Calculated properties

formula & space group & case & theory & remark & result & measured \\
\hline
Ga$_{5}$Mg & Cm, No. 8 & - & r²SCAN & - & unscreened plasma frequency 8.70 eV; rms band velocity at the Fermi level 12.2 ×10⁵ m/s; product of resistivity and mean free path 8.49 ×10⁻¹⁶ Ω m²; minimum plasma frequency 8.45 eV; maximum plasma frequency 8.85 eV; resistivity–mean free path product along the best axis 8.33 ×10⁻¹⁶ Ω m² & - \\
MnNi4Si & C2/m & - & r²SCAN & - & EFG tensor eigenvalue V$_{zz}$ for Mn -2.34 ×10²¹ V/m²; η$_{Q}$(Mn) 0.53; Mn NQCC (absolute value) 18.7 MHz; Mn NQR frequency ν$_{NQR}$ (highest line) 5.35 MHz; EFG tensor eigenvalue V$_{zz}$ for Si -0.52 ×10²¹ V/m²; η$_{Q}$(Si) 0.17 & - \\
ScZr$_{8}$ & I4/mmm, No. 139 & - & r²SCAN & - & EFG tensor eigenvalue V$_{zz}$ for Sc 0.24 ×10²¹ V/m²; η$_{Q}$(Sc) 0.00; Sc NQCC (absolute value) 1.25 MHz; Sc NQR frequency ν$_{NQR}$ (highest line) 0.269 MHz & - \\
CoPdZr$_{4}$ & P4/mmm, No. 123 & constrained to the Ti$_{4}$CoPd lattice & rev-vdW-DF2 & - & calculated E$_{g}$ 0.0 eV & - \\
K2TiSnO4 & Pmmn & - & r²SCAN & - & electron DOS mass m$_{de}$ 3.8 m0; conduction-band effective DOS at 300 K 1.8e+20 cm^-3; energy separation to the next conduction band 0.00 eV; m$_{h}$* 1.7 m0; m$_{h}$* (DOS) 2.0 m0; N$_{V}$ (300 K) 6.9e+19 cm^-3 & - \\
La$_{2}$O & P4/mmm, No. 123 & - & r²SCAN & - & mean Bader atomic volume of lanthanum 28.1 Å^3; mean Bader atomic volume of oxygen 13.0 Å^3 & - \\
NiIr5 & Amm2 & - & r²SCAN & - & rigidity modulus 137 GPa; Young's modulus E 363 GPa; ν 0.32; theoretical density 20.5 g/cm3; bulk modulus B 342 GPa; elastic anisotropy index Aᵁ 0.64 & - \\
InGa3P2As2 & P3m1 & at 4 GPa & HSE & - & calculated E$_{g}$ 1.5 eV & - \\
Li2CdZrSe4 & P2/m & - & r²SCAN & - & volume per atom 21 Å^3/atom & - \\
Ge$_{2}$In$_{3}$PdSc$_{3}$ & P$\bar{6}$2m, No. 189 & - & r²SCAN & - & reflectivity (450 nm) 52 %; reflectivity (550 nm) 49 %; reflectivity (633 nm) 52 %; reflectivity (650 nm) 53 % & - \\
FeO$_{6}$SbSn & P4$_{2}$nm, No. 102 & - & r²SCAN+U & - & magnetic moment 0.0 Bohr magnetons per atom & - \\
AcKS$_{4}$Ti & P2$_{1}$/m, No. 11 & - & r²SCAN+rVV10 & - & electron DOS mass m$_{de}$ 3.9 m0; conduction-band effective DOS at 300 K 1.9e+20 cm^-3; energy separation to the next conduction band 0.13 eV; m$_{h}$* 1.3 m0; m$_{h}$* (DOS) 2.9 m0; N$_{V}$ (300 K) 1.2e+20 cm^-3 & - \\
CoFe$_{7}$ & P4/mmm, No. 123 & (101) facet, a half-occupied layer of Fe termination above 2 Fe and FeCo & r²SCAN & - & Δz of surface Fe (positive away from the slab center) -0.20 Å & - \\
BCaCo$_{2}$Si & I4mm, No. 107 & - & r²SCAN & - & rigidity modulus 72.0 GPa; Young's modulus E 169 GPa; ν 0.17; theoretical density 4.78 g/cm3; bulk modulus B 71.8 GPa; elastic anisotropy index Aᵁ 1.7 & - \\
beta-N$_{2}$SZr$_{2}$ & - & electrons as charge carriers & r²SCAN with spin–orbit coupling & The undoped crystal's own electrons and holes change the coefficient by 10 μV/K or more up to 10¹⁸ per cm³ at 900 K, and the second set's often at heavier doping and lower temperature too. Those values hang on the gap, and on giving electrons and holes the same relaxation time. r2SCAN usually makes a gap too narrow. HSE06 gives these bands a gap of 1.43 eV & S at carrier concentration 1e+18 cm⁻³ and T = 900 K -553 μV K⁻¹; S at carrier concentration 1e+19 cm⁻³ and T = 900 K -400 μV K⁻¹; S at carrier concentration 1e+20 cm⁻³ and T = 900 K -210 μV K⁻¹; S at carrier concentration 1e+21 cm⁻³ and T = 900 K -72 μV K⁻¹ & - \\
Th3P4-type N$_{4}$Zr$_{3}$ & - & - & r²SCAN & - & B$_{0}$ 194 GPa & bulk modulus 217 GPa (give or take 20, corrected for porosity, by picosecond laser ultrasonics, on a porous, oxygen-bearing polycrystal) \\
BaSbTe3 & P212121 & - & r²SCAN+rVV10 & - & second-order elastic constant C$_{44}$ 16.3 GPa; second-order elastic constant C$_{55}$ 32.6 GPa; second-order elastic constant C$_{66}$ 16.0 GPa & - \\
HfO$_{4}$Si & I4$_{1}$/amd, No. 141 & Al-P pair (Al$_\text{Si}$–P$_\text{Si}$) & r²SCAN & - & metastable acceptor level (-1/0) above E$_{v}$ 5.97 eV & - \\
Al$_{3}$RhRu$_{2}$ & P4/mmm, No. 123 & - & r²SCAN & - & unscreened plasma frequency 6.42 eV; rms band velocity at the Fermi level 5.94 ×10⁵ m/s; product of resistivity and mean free path 8.28 ×10⁻¹⁶ Ω m²; minimum plasma frequency 5.77 eV; maximum plasma frequency 6.72 eV; resistivity–mean free path product along the best axis 7.45 ×10⁻¹⁶ Ω m² & - \\
Br$_{2}$Cl$_{5}$Cu$_{2}$Tl$_{3}$ & I4/mmm, No. 139 & - & HSE & - & largest sphere-integrated Cu moment magnitude 0.64 μB; largest sphere-integrated Br moment magnitude 0.11 μB & - \\
amorphous Zn$_{0.75}$Al$_{0.11}$Hf$_{0.09}$In$_{0.05}$O$_{1.17}$ & - & - & r²SCAN+rVV10 & a learned potential made the glass & density (d) 5.791 g/cm3; elastic modulus 99.041 GPa; average cation CN 4.409; average distance between bonded atoms 1.987 Å; formation energy -2.026 eV per atom & - \\
Cu$_{2}$InPd$_{5}$ & I4/mmm, No. 139 & - & r²SCAN & - & rigidity modulus 46.1 GPa; Young's modulus E 126 GPa; ν 0.37; theoretical density 10.9 g/cm3; bulk modulus B 164 GPa; elastic anisotropy index Aᵁ 4.3 & - \\
Li$_{3}$Ni$_{2}$O$_{6}$Os & C2/m, No. 12 & - & r²SCAN+U & - & second-order elastic constant C$_{44}$ 48.2 GPa; second-order elastic constant C$_{55}$ 50.4 GPa; second-order elastic constant C$_{66}$ 84.0 GPa; second-order elastic constant C$_{15}$ 16.3 GPa; second-order elastic constant C$_{25}$ -13.8 GPa; second-order elastic constant C$_{35}$ 1.0 GPa & - \\
Tl6TeS2 & P31m & - & HSE & - & calculated minimum direct energy gap 1.44 eV; calculated band gap including spin-orbit coupling 1.05 eV; calculated minimum direct band gap with spin-orbit coupling 1.19 eV & - \\
FRhSe & P3m1, No. 156 & - & HSE06 with spin–orbit coupling & - & Seebeck coefficient at zero doping and 900 K with 1/τ(E) ∝ DOS(E) 27 μV K⁻¹ & - \\
β-BaCu$_{4}$S$_{3}$ & - & - & r²SCAN with spin–orbit coupling & The undoped crystal's own electrons and holes change the coefficient by 10 μV/K or more up to 10¹⁸ per cm³ at 300 K, up to 10¹⁹ at 600 K and up to 10²⁰ at 900 K, and the second set's often at heavier doping and lower temperature too. Those values, of which some even have their sign reversed, hang on the gap, and on giving electrons and holes the same relaxation time. r2SCAN usually makes a gap too narrow. HSE06 gives these bands a gap of 0.88 eV & thermopower S (undoped, a direction, 600 K) 180 μV K⁻¹; thermopower S (undoped, a direction, 900 K) 160 μV K⁻¹; thermopower S (undoped, b direction, 300 K) -246 μV K⁻¹; thermopower S (undoped, b direction, 600 K) -170 μV K⁻¹; thermopower S (undoped, b direction, 900 K) -152 μV K⁻¹ & - \\
Ga2SbP & I-42d & - & HSE & - & calculated E$_{g}$ 1.6 eV & - \\
Co$_{3}$Ga & I4/mmm, No. 139 & - & r²SCAN & - & Im ε$_{inter}$ at ħω = 0.5 eV 38; Im ε$_{inter}$ at ħω = 0.75 eV 43; Im ε$_{inter}$ at ħω = 1 eV 29; Im ε$_{inter}$ at ħω = 1.25 eV 30; Im ε$_{inter}$ at ħω = 1.5 eV 23; Im ε$_{inter}$ at ħω = 2 eV 16 & - \\
MoNb$_{7}$S$_{4}$Te$_{12}$Ti$_{2}$ & P$\bar{6}$m2, No. 187 & - & r²SCAN & the magnetic order is undecided & maximum atomic magnetic moment μ$_{max}$ 0.90 μB; volume magnetization μ$_{0M}$ 0.05 T; magnitude of the spin polarization at the Fermi level 46 %; energy gain of the FM state over the most stable alternative spin configuration 0.0 meV per magnetic atom & - \\
Ba$_{2}$O$_{6}$TeZn & Fm$\bar{3}$m, No. 225 & - & HSE & - & calculated minimum direct energy gap 2.71 eV & - \\
Ba4Mg3Ag2 & C2/m & - & r²SCAN & - & B$_{0}$ 16 GPa & - \\
Al$_{3}$Sc$_{2}$Zn$_{3}$ & Amm2, No. 38 & - & r²SCAN & metallic, and in good metals electrons carry most of the heat & Pugh's ratio B/G 2.03; longitudinal sound velocity v$_{L}$ 5.64 km/s; transverse sound velocity 3.07 km/s; mean sound speed 3.43 km/s; Debye temperature T$_{D}$ 400 K; minimal lattice thermal conductivity (k$_{min}$) 1.0 W/(m·K) & - \\